DFT results

WC predicts that Fe<sub>2</sub>CoIr<sub>6</sub> in P-31m, no. 162 (+4.5% biaxial strain in the (0001) plane) has a calculated band gap of 0.00 eV.
r2SCAN gives the Ag<sub>6</sub>ZnSn<sub>2</sub>(110) surface in Immm, no. 71 (5.7 Å film) a calculated band gap of 0.00 eV.
HSE06 predicts that Li2CrVS4 in C2/m has a calculated band gap of 1.67 eV.
HSE06 predicts that eitelite Na<sub>2</sub>MgC<sub>2</sub>O<sub>6</sub> has a calculated band gap of 6.52 eV.
HSE06 gives CdGeN2 in Pna21 a calculated band gap of 2.27 eV.
r2SCAN gives La<sub>2</sub>RhSe in P6<sub>3</sub>/mmc, no. 194 a calculated band gap of 0.00 eV.
HSE06 predicts that Ba<sub>3</sub>Se<sub>2</sub>S in P-3m1, no. 164 has a calculated band gap of 2.86 eV.
HSE06 predicts that K<sub>3</sub>Ca<sub>2</sub>WO<sub>6</sub> in C2/m, no. 12 has a calculated band gap of 1.75 eV.
r2SCAN predicts that CrFeSb in F-43m, no. 216 has a calculated band gap of 0.00 eV.
r2SCAN+SOC gives CuGeAsTe in R3m, no. 160 a calculated band gap of 0.00 eV.
r2SCAN+rVV10 predicts that K<sub>2</sub>BaThTe<sub>4</sub> in P2/m, no. 10 has a calculated band gap of 1.67 eV.
HSE06 gives FrSr2Ta3O10 in P4/mmm a calculated band gap of 3.46 eV.
r2SCAN predicts that Zr<sub>4</sub>VRu<sub>5</sub> in P4/mmm, no. 123 has a calculated band gap of 0.00 eV.
HSE06 predicts that Ge3Si in P3m1 (-1% biaxial strain in the (0001) plane) has a calculated band gap of 0.66 eV.
HSE06 predicts that YbNb2O6 in C2/m has a calculated band gap of 0.76 eV.
r2SCAN+rVV10 predicts that Cs2KPa3S8 in Cm has a calculated band gap of 0.00 eV.
HSE06 predicts that Rb3KRh2O6 in C2/m has a calculated band gap of 2.10 eV.
As measured, unstrained RhPdO2 (R-3m) has a band gap of 0 eV (metallic, no gap). PBEsol predicts that RhPdO2 in R-3m (-2% uniaxial strain along [11-20]) has a calculated band gap of 0.00 eV.
HSE06 predicts that La2MgS3 in P-3m1 has a calculated band gap of 0.00 eV.
r2SCAN predicts that Rb<sub>2</sub>RhO<sub>4</sub> in C2/m, no. 12 has a calculated band gap of 0.29 eV.
In experiments on MgZn2O3 (alloy, P63mc), the band gap is 3.99 eV (film, optical transmission). r2SCAN+D3(BJ) gives MgZn<sub>2</sub>O<sub>3</sub> in P-4m2, no. 115 a calculated band gap of 1.74 eV.
MS-B86bl gives the Pt<sub>2</sub>PdCu<sub>3</sub>(110) surface in P4/mmm, no. 123 (7.7 Å film) a calculated band gap of 0.00 eV.
HSE06 gives Mg2SbN in R-3m a calculated band gap of 0.00 eV.
As measured, CdSe (P63mc) has a band gap of 1.74 eV (α, 298 K). HSE06 predicts that wurtzite CdSe in P6<sub>3</sub>mc, no. 186 has a calculated band gap of 1.53 eV.